Computed values

[r2SCAN+D3] orthorhombic SrPbO3 (space group Pnma): formation energy = -1.99 eV per atom [experimental value: formation enthalpy -949.4 kJ/mol (powder, 298.15 K, isoperibol solution calorimetry in 6M HCl)]